According to MACE-MPA-0 (machine-learned potential), shandite-type Ni₃Sn₂S₂ (-1.2% [0001] uniaxial strain) has an elastic strain energy of 0.816 meV atom⁻¹ and a uniaxial stress (tension positive) of -1.340 GPa.
According to DFT-PBEsol, L11 PtCu in R-3m, No. 166 (at 20 GPa) has a Fermi velocity averaged over the Fermi surface of 7.908 10⁵ m/s, a directionally averaged bare plasma frequency of 7.443 eV, an ab-plane unscreened plasma frequency of 8.305 eV, a ħω_p,c of 5.314 eV, a ρ_0λ averaged over transport directions of 7.761 10⁻¹⁶ Ω m² and a bulk resistivity × MFP, basal plane of 6.365 10⁻¹⁶ Ω m².
According to r2SCAN+rVV10, rhombohedral KAu₃Tl₂As₂ in R-3m, No. 166 has a mass per unit volume of 9.61 g/cc and an E_coh of 3.11 eV atom⁻¹.
At the DFT (r2SCAN) level, orthorhombic LuBiO₃ in Pna2₁, No. 33 shows a formation enthalpy of -2.54 eV atom⁻¹.
At the DFT (r2SCAN) level, hexagonal CaPd₅ in P6/mmm, No. 191 ((0001) plane strained biaxially by +0.8%) shows a cell volume per atom of 18.1 Å^3/atom. Measurements on unstrained CaPd5 (P6/mmm) find a volume of 16.15 Å³/atom (diffraction).
According to r2SCAN+U, CoVO4 in I-4 has a magnetic moment of 0.00 μB per atom.
According to r2SCAN+rVV10, KSbP2Se6 in P21 has a mass per unit volume of 4.29 g/cc, a decomposition energy (negative if stable) of 5 meV atom⁻¹ and an E_coh of 3.14 eV atom⁻¹.
According to PBEsol, Reuss's bound at 300 K, tetragonal MgHfN₂ in I4₁/amd, No. 141 has a PBEsol Reuss bulk modulus K_R at room temperature of 189 GPa.
At the DFT (r2SCAN) level, Cs4BSe2I3 in C2/m (no spin) shows a mass per unit volume of 4.06 g/cc and an E_coh of 3.12 eV atom⁻¹.
According to r2SCAN, from the optical spectrum, SrPt2Ge2 in I4/mmm (wavelength: 633, thickness: 10) has a Drude plasma energy ħω_p of 5.58 eV.
According to DFT (r2SCAN), monoclinic NaRu₃IrO₈ in Cm, No. 8 has a mass per unit volume of 7.41 g/cc, an E_coh of 4.99 eV atom⁻¹ and a density of states at the Fermi level of 0.229 per eV per atom.
At the hybrid DFT (HSE06) level, hexagonal GeSb₄Te₇ shows a computed band gap of 0.55 eV. When GeSb4Te7 (amorphous) is measured, the optical gap is 0.5 eV (film, optical transmission).
According to DFT (r2SCAN), V2OsSi in Ama2 has a formation enthalpy of -0.56 eV atom⁻¹.
According to AM05, RhAgCu2 in P4/mmm has a lowest optical-branch frequency at the BZ center (negative for an imaginary mode) of 47.96 cm⁻¹.
According to DFT-PBEsol, fluorite TiO₂ has a ⟨ε_∞⟩ of 10.03, a directionally averaged long-wavelength refractive index of 3.167 and a birefringence Δn (n_e − n_o) of 0.000. In the lab, TiO2 (anatase, I41/amd) shows a refractive index of 2.6 (at 589 nm, natural mineral). In the lab, TiO2 (rutile, P42/mnm) shows an electronic permittivity of 7.37 (weighted mean over directions) and a size of the birefringence of 0.2871 (single crystal, at 589 nm, positive uniaxial).
According to DFT (r2SCAN), theta-TaN in P-6m2 has a formation enthalpy of -1.34 eV atom⁻¹. In experiments on TaN (phase not stated), the formation enthalpy is -58.2 kcal/mol (298 K).